Compound, Symmetry, System, Functional, Result, experiment
tetragonal GeMg₄O₈Zr, "I-4, tetragonal", -, MACE-MPA-0+D3(BJ) (machine-learned potential), mean atomic volume 13.2 A^3/atom, -
defect chalcopyrite manganese thiogallate, -, spins ferromagnetic, HSE06, theoretical electronic band gap 2.89 eV, "MnGa2S4 (I-4): band gap 3.47 eV (single crystal, in the basal plane, spectroscopic ellipsometry)"
rhombohedral CaHf₂S₄, "R-3m, rhombohedral", -, r²SCAN+rVV10, mean atomic volume 20.4 A^3/atom, -
trigonal HfN₃Zr₂, "P-3m1, trigonal", -, PBEsol, lowest Γ-point phonon frequency excluding acoustic modes (imaginary reported as negative) 124.4 cm⁻¹; phonon-limited basal-plane resistivity at room temperature 12.11 micro-ohm cm; phonon-induced electrical resistivity in the c direction at room temperature 12.78 micro-ohm cm; total EPC strength λ 0.679; average distance an electron travels between collisions at room temperature 6.067 nm, -